Calculated properties

According to r2SCAN+rVV10 shifted to the HSE06 gap, C₁₆H₁₈ClNO [P1̄, no. 2] has a long-wavelength index of refraction of 1.76, a high-frequency dielectric constant of 3.09, a real refractive index (589 nm) of 1.80, a Δn (long-wavelength limit) of 0.271, a 589 nm birefringence of 0.320 and a νd of 23. According to r2SCAN+rVV10 shifted to the HSE06 gap, Li₂PaSe₃ [Immm, no. 71] has a long-wavelength index of refraction of 2.43, a high-frequency dielectric constant of 5.92, a real refractive index (589 nm) of 2.61, a Δn (long-wavelength limit) of 0.113, a 589 nm birefringence of 0.136 and a photon energy at which the direct absorption coefficient reaches 1 μm⁻¹ of 2.06 eV. According to r2SCAN+U shifted to the HSE06 gap, Co₃O₂F₄ [P2₁, no. 4] has a long-wavelength index of refraction of 2.12 and a high-frequency dielectric constant of 4.49. According to r2SCAN shifted to the HSE06 gap, Sr₂Pd(OH)₈ [P2₁/c, no. 14] has a long-wavelength index of refraction of 1.82, a high-frequency dielectric constant of 3.30, a real refractive index (589 nm) of 1.86, a Δn (long-wavelength limit) of 0.019, a 589 nm birefringence of 0.021 and a νd of 25. According to r2SCAN shifted to the HSE06 gap, Sr₂TbInS₅ [Cmc2₁, no. 36] has a long-wavelength index of refraction of 2.34, a high-frequency dielectric constant of 5.48, a real refractive index (589 nm) of 2.47, a Δn (long-wavelength limit) of 0.016, a 589 nm birefringence of 0.024 and a νd of 13. According to r2SCAN shifted to the HSE06 gap, LaSb₅O₁₂ [R3̄m, no. 166] has a long-wavelength index of refraction of 1.98, a high-frequency dielectric constant of 3.93, a real refractive index (589 nm) of 2.03, a Δn (long-wavelength limit) of 0.001, a 589 nm birefringence of 0.002 and a νd of 30. At the r2SCAN+U shifted to the HSE06 gap level, Tl2Mn2O7 [Fd-3m] shows a long-wavelength index of refraction of 2.71, a high-frequency dielectric constant of 7.36, a real refractive index (589 nm) of 3.00, a photon energy at which the direct absorption coefficient reaches 1 μm⁻¹ of 1.95 eV, a computed optical absorption onset relative to Eg of 0.76 eV and a photon energy at which the direct absorption coefficient reaches 10 μm⁻¹ of 2.86 eV. At the r2SCAN+rVV10 shifted to the HSE06 gap level, Cs₅KH₆ [C2/m, no. 12] shows a long-wavelength index of refraction of 1.69, a high-frequency dielectric constant of 2.87, a real refractive index (589 nm) of 1.75, a Δn (long-wavelength limit) of 0.001, a 589 nm birefringence of 0.001 and a νd of 15. At the r2SCAN+rVV10 shifted to the HSE06 gap level, LiAu₃ZrTe₄ [P4̄3m, no. 215] shows a long-wavelength index of refraction of 3.08, a high-frequency dielectric constant of 9.49, a real refractive index (589 nm) of 3.77, a photon energy at which the direct absorption coefficient reaches 1 μm⁻¹ of 1.69 eV, a computed optical absorption onset relative to Eg of 0.03 eV and a photon energy at which the direct absorption coefficient reaches 10 μm⁻¹ of 2.27 eV. According to r2SCAN+U shifted to the HSE06 gap, nickelous carbonate [Pna2₁, no. 33] has a long-wavelength index of refraction of 1.78, a high-frequency dielectric constant of 3.15, a real refractive index (589 nm) of 1.80, a Δn (long-wavelength limit) of 0.092, a 589 nm birefringence of 0.098 and a νd of 41. In the lab, NiCO3 (R-3c) shows a refractive index of 1.696 (powder, at 589 nm, along c, grain immersion in white light). According to r2SCAN+U shifted to the HSE06 gap, CuCoF₅ [Immm, no. 71] has a long-wavelength index of refraction of 1.79, a high-frequency dielectric constant of 3.20, a real refractive index (589 nm) of 1.93, a Δn (long-wavelength limit) of 0.526, a 589 nm birefringence of 0.761 and a photon energy at which the direct absorption coefficient reaches 1 μm⁻¹ of 3.17 eV. According to r2SCAN shifted to the HSE06 gap, Be₂GeO₄ [R3̄, no. 148] has a long-wavelength index of refraction of 1.69, a high-frequency dielectric constant of 2.85, a real refractive index (589 nm) of 1.70, a Δn (long-wavelength limit) of 0.015, a 589 nm birefringence of 0.015 and a νd of 71. As measured, it has a refractive index of 1.72 (powder, at 589 nm, in the basal plane, grain immersion in white light). At the r2SCAN shifted to the HSE06 gap level, La4As2O4S5 [P1] shows a long-wavelength index of refraction of 2.42, a high-frequency dielectric constant of 5.85, a real refractive index (589 nm) of 2.57, a Δn (long-wavelength limit) of 0.176, a 589 nm birefringence of 0.214 and a photon energy at which the direct absorption coefficient reaches 1 μm⁻¹ of 2.75 eV. At the r2SCAN+rVV10 shifted to the HSE06 gap level, C₂₂H₂₄Er₂O₁₆ [P1̄, no. 2] shows a long-wavelength index of refraction of 1.71, a high-frequency dielectric constant of 2.93, a real refractive index (589 nm) of 1.75, a Δn (long-wavelength limit) of 0.224, a 589 nm birefringence of 0.257 and a νd of 26. At the r2SCAN+rVV10 shifted to the HSE06 gap level, C₁₀H₁₂N₄OS [P1̄, no. 2] shows a long-wavelength index of refraction of 1.80, a high-frequency dielectric constant of 3.24, a real refractive index (589 nm) of 1.84, a Δn (long-wavelength limit) of 0.415, a 589 nm birefringence of 0.467 and a νd of 24. According to r2SCAN+rVV10 shifted to the HSE06 gap, CuBrCl [Cm] has a long-wavelength index of refraction of 2.27, a high-frequency dielectric constant of 5.15, a real refractive index (589 nm) of 2.71, a Δn (long-wavelength limit) of 0.828, a 589 nm birefringence of 1.529 and a photon energy at which the direct absorption coefficient reaches 1 μm⁻¹ of 2.39 eV. According to r2SCAN+rVV10 shifted to the HSE06 gap, Ba₃NI₃ [C2/m, no. 12] has a long-wavelength index of refraction of 2.03, a high-frequency dielectric constant of 4.10, a real refractive index (589 nm) of 2.12, a Δn (long-wavelength limit) of 0.069, a 589 nm birefringence of 0.099 and a νd of 14. At the r2SCAN shifted to the HSE06 gap level, Cs₂NaPuF₆ [Fm3̄m, no. 225] shows a long-wavelength index of refraction of 1.50, a high-frequency dielectric constant of 2.26, a real refractive index (589 nm) of 1.51, a νd of 80, a photon energy at which the direct absorption coefficient reaches 1 μm⁻¹ of 6.49 eV and a computed optical absorption onset relative to Eg of 2.40 eV. At the r2SCAN+U+rVV10 shifted to the HSE06 gap level, Mg₂NiBr₆ [C2/m, no. 12] shows a long-wavelength index of refraction of 1.90, a high-frequency dielectric constant of 3.60, a real refractive index (589 nm) of 1.94, a Δn (long-wavelength limit) of 0.044, a 589 nm birefringence of 0.051 and a νd of 28. At the r2SCAN shifted to the HSE06 gap level, MgSeF₆ [P2₁/c, no. 14] shows a long-wavelength index of refraction of 1.64, a high-frequency dielectric constant of 2.68, a real refractive index (589 nm) of 1.67, a Δn (long-wavelength limit) of 0.002, a 589 nm birefringence of 0.002 and a νd of 32. According to r2SCAN+U shifted to the HSE06 gap, manganese tris(metaphosphate) [Cc, no. 9] has a long-wavelength index of refraction of 1.60, a high-frequency dielectric constant of 2.56, a real refractive index (589 nm) of 1.63, a Δn (long-wavelength limit) of 0.088, a 589 nm birefringence of 0.108 and a νd of 30. According to r2SCAN+rVV10 shifted to the HSE06 gap, C₉H₁₄Cl₂OTi [P2₁, no. 4] has a long-wavelength index of refraction of 1.77, a high-frequency dielectric constant of 3.13, a real refractive index (589 nm) of 1.81, a Δn (long-wavelength limit) of 0.036, a 589 nm birefringence of 0.041 and a νd of 27. According to r2SCAN+U+rVV10 shifted to the HSE06 gap, VNCl4 [P-1] has a long-wavelength index of refraction of 2.16, a high-frequency dielectric constant of 4.65, a real refractive index (589 nm) of 2.30, a Δn (long-wavelength limit) of 0.476, a 589 nm birefringence of 0.566 and a photon energy at which the direct absorption coefficient reaches 1 μm⁻¹ of 2.78 eV. At the r2SCAN+rVV10 shifted to the HSE06 gap level, C₂₂H₂₄N₄O₈ [P1̄, no. 2] shows a long-wavelength index of refraction of 1.79, a high-frequency dielectric constant of 3.20, a real refractive index (589 nm) of 1.88, a Δn (long-wavelength limit) of 0.395, a 589 nm birefringence of 0.512 and a photon energy at which the direct absorption coefficient reaches 1 μm⁻¹ of 2.73 eV. According to r2SCAN shifted to the HSE06 gap, Na2Mn2GeS6 [C2/m] has a long-wavelength index of refraction of 2.66, a high-frequency dielectric constant of 7.10, a real refractive index (589 nm) of 2.75, a Δn (long-wavelength limit) of 0.640, a 589 nm birefringence of 0.968 and a photon energy at which the direct absorption coefficient reaches 1 μm⁻¹ of 1.83 eV. According to r2SCAN shifted to the HSE06 gap, Ac2TcO6 [P21/c] has a long-wavelength index of refraction of 2.43, a high-frequency dielectric constant of 5.91, a real refractive index (589 nm) of 1.74, a Δn (long-wavelength limit) of 0.253, a 589 nm birefringence of 0.570 and a photon energy at which the direct absorption coefficient reaches 1 μm⁻¹ of 1.39 eV. According to r2SCAN shifted to the HSE06 gap, AgCuTiS3 [P21/m] has a long-wavelength index of refraction of 3.29, a high-frequency dielectric constant of 10.8, a real refractive index (589 nm) of 3.89, a Δn (long-wavelength limit) of 0.404, a 589 nm birefringence of 0.492 and a photon energy at which the direct absorption coefficient reaches 1 μm⁻¹ of 1.19 eV. According to r2SCAN+rVV10 shifted to the HSE06 gap, Sr₂CaAs₂ [P3̄m1, no. 164] has a long-wavelength index of refraction of 2.84, a high-frequency dielectric constant of 8.07, a real refractive index (589 nm) of 3.63, a Δn (long-wavelength limit) of 0.086, a 589 nm birefringence of 0.523 and a photon energy at which the direct absorption coefficient reaches 1 μm⁻¹ of 1.73 eV. According to r2SCAN shifted to the HSE06 gap, Bi₄O₄Se₃ [Amm2, no. 38] has a long-wavelength index of refraction of 3.24, a high-frequency dielectric constant of 10.5, a real refractive index (589 nm) of 3.98, a Δn (long-wavelength limit) of 0.665, a 589 nm birefringence of 1.447 and a photon energy at which the direct absorption coefficient reaches 1 μm⁻¹ of 2.14 eV. At the r2SCAN+rVV10 shifted to the HSE06 gap level, K₄CaBr₆ [R3̄c, no. 167] shows a long-wavelength index of refraction of 1.68, a high-frequency dielectric constant of 2.81, a real refractive index (589 nm) of 1.70, a Δn (long-wavelength limit) of 0.003, a 589 nm birefringence of 0.003 and a νd of 36. At the r2SCAN shifted to the HSE06 gap level, Ba₂RuIrO₆ [R3̄m, no. 166] shows a long-wavelength index of refraction of 3.42, a high-frequency dielectric constant of 11.7, a real refractive index (589 nm) of 1.42, a Δn (long-wavelength limit) of 0.395, a 589 nm birefringence of 1.114 and a photon energy at which the direct absorption coefficient reaches 1 μm⁻¹ of 1.30 eV. At the r2SCAN shifted to the HSE06 gap level, Bi₄ZnO₉ [P2/c, no. 13] shows a long-wavelength index of refraction of 2.38, a high-frequency dielectric constant of 5.68, a real refractive index (589 nm) of 2.63, a Δn (long-wavelength limit) of 0.095, a 589 nm birefringence of 0.170 and a photon energy at which the direct absorption coefficient reaches 1 μm⁻¹ of 2.39 eV.